Simulation summary

1. hexagonal lanthanum oxide (P-3m1), (H_i–Zr_La) defect complex: PBE0 pairing energy ((Zr_La–H_i)^{2+} formed from Zr_La^{1+} + H_i^{1+}, isolated defects minus complex) 0.43 eV, pairing energy ((Zr_La–H_i)^{0} formed from Zr_La^{1+} + H_i^{1-}, isolated defects minus complex) 0.38 eV, pairing energy ((Zr_La–H_i)^{2-} formed from Zr_La^{1-} + H_i^{1-}, isolated defects minus complex) 0.21 eV
2. ZrSi2O6(11-1) slab (C2/c), O-terminated, with Si beneath: r²SCAN filled surface-state level above E_v 0.65 eV, azimuthally averaged tensile surface stress -0.5 N/m
3. ullmannite-type IrSbSe (P2_13), V_Ir, under the most favorable growth conditions for the defect: r²SCAN with HSE06 band edges (remark: further charges may be stable) ΔE_f(q = +1) with the Fermi energy at the VBM 1.72 eV, ΔE_f(q = 0) with the Fermi energy at the VBM 2.37 eV, ΔE_f(q = -1) with the Fermi energy at the VBM 3.31 eV, ΔE_f(q = -2) with the Fermi energy at the VBM 4.39 eV, ΔE_f(q = -3) with the Fermi energy at the VBM 5.74 eV
4. H3PO4 (phosphoric acid) (R3): r²SCAN+rVV10 net magnetic moment μ 0.00 μB per atom
5. intermetallic Ti6HfAl (P-6m2): LDA DOS near E_F (about ±0.4 eV) 1.094 states/eV per atom
6. calcium carbide (Ca2C3) (C2/m): r²SCAN+rVV10 E_f -0.30 eV atom⁻¹
7. intermetallic In4Bi5 (C2/m): r²SCAN+rVV10 In 5s orbital occupancy per atom 1.3, centroid of the occupied In 5s PDOS (E_F = 0) -5.10 eV, In 5p orbital occupancy per atom 1.8, Bi 6s orbital occupancy per atom 1.8, centroid of the occupied Bi 6s PDOS (E_F = 0) -10.78 eV, Bi 6p orbital occupancy per atom 3.1
8. Co2NiPdAl4 (R-3m): r²SCAN magnetic moment on the cobalt atom 1.17 μB, magnetic moment on the nickel atom 0.36 μB, magnetic moment on the palladium atom 0.12 μB
9. InCrF3 (C2/m): r²SCAN with spin–orbit coupling magnetocrystalline anisotropy coefficient 0.71 MJ/m³, magnetic anisotropy ΔE 0.34 meV per magnetic atom
10. TiZrB2 (Amm2): r²SCAN+rVV10 atomic volume 12.1 Å3/atom
11. cesium magnesium hydride (Cs2MgH4) (I4/mmm): LDA atomic volume 17.6 Å3/atom [observed: Cs2MgH4 (Pnma): volume = 23.59 Å³/atom (diffraction)]
12. SnK2As2S6 (P-3), free holes: HSE06 with spin–orbit coupling thermoelectric power at room temperature and a carrier density of 1e+18 cm⁻³ 709 μV K⁻¹, thermoelectric power at room temperature and a carrier density of 1e+19 cm⁻³ 511 μV K⁻¹, thermoelectric power at room temperature and a carrier density of 1e+20 cm⁻³ 313 μV K⁻¹, thermoelectric power at room temperature and a carrier density of 1e+21 cm⁻³ 119 μV K⁻¹
13. Y4PdPtAl2 (Pmm2), 1 + 1 superlattice: GGA-PBEsol DOS near E_F (about ±0.4 eV) 0.921 states/eV per atom
14. OsScSr2O6 double perovskite: HSE calculated smallest direct band-gap energy E_g,dir 2.12 eV
15. FeSi-type SnRh: r²SCAN Rh 4d partial density of states at the Fermi level per eV per Rh atom 0.28, Sn 5s partial density of states at the Fermi level per eV per Sn atom 0.022, Sn 5p partial density of states at the Fermi level per eV per Sn atom 0.11
16. zirconium gold antimonide (Zr2AuSb3) (P-4m2), (110) surface plane: r²SCAN surface energy γ 0.97 J/m^2
17. calcium copper silicide (CaCu2Si2) (I4/mmm): r²SCAN E_f -0.43 eV atom⁻¹
18. lithium iron germanide (LiFe6Ge4) (R-3m): r²SCAN shear modulus G 68 GPa, Young's modulus 172 GPa
19. AlCuGeTe4 (I-4), n-type conduction: HSE06 with spin–orbit coupling thermoelectric power at 600 K and a carrier density of 1e+18 cm⁻³ -461 μV K⁻¹, thermoelectric power at 600 K and a carrier density of 1e+19 cm⁻³ -278 μV K⁻¹, thermoelectric power at 600 K and a carrier density of 1e+20 cm⁻³ -118 μV K⁻¹, thermoelectric power at 600 K and a carrier density of 1e+21 cm⁻³ -64 μV K⁻¹
20. amorphous Si69La25Zr6 oxide: r²SCAN+rVV10 (remark: a learned potential made the glass) Cahill minimum lattice thermal conductivity at room temperature 0.88 W/mK, Cahill-Pohl minimum thermal conductivity at high temperature 0.97 W/mK, P-wave velocity V_P 4.87 km s⁻¹, transverse sound velocity 2.72 km s⁻¹
21. intermetallic CaTaIr2 (P4/mmm): r²SCAN Fermi-level DOS including spin-orbit effects 0.53 per eV per atom, binding energy per atom relative to free atoms (SOC included) 6.15 eV atom⁻¹
22. Ge3Te4 (R-3m): optB86b-vdW ρ 6.30 g/cm3, decomposition energy (negative if stable) 26 meV per atom, DOS at E_F 0.63 per eV per atom
23. Cs4OAt2 (I4/mmm): r²SCAN+rVV10 atomic volume 46.9 Å3/atom
24. cobalt nickel silicide (CoNi3Si8) (Cmmm), biaxially strained by +0.75% in the (010) plane: r²SCAN DOS near E_F (about ±0.4 eV) 0.169 states/eV per atom, E(ε) − E(0) 0.976 meV per atom, average in-plane stress (tensile positive) 1.580 GPa